Antimony
Atomic electron affinity: 1.05 eV

Helium
Atomic electron affinity: no stable anion

Arsenic
Atomic electron affinity: 0.80 eV

Terbium
Atomic electron affinity: 0.13 eV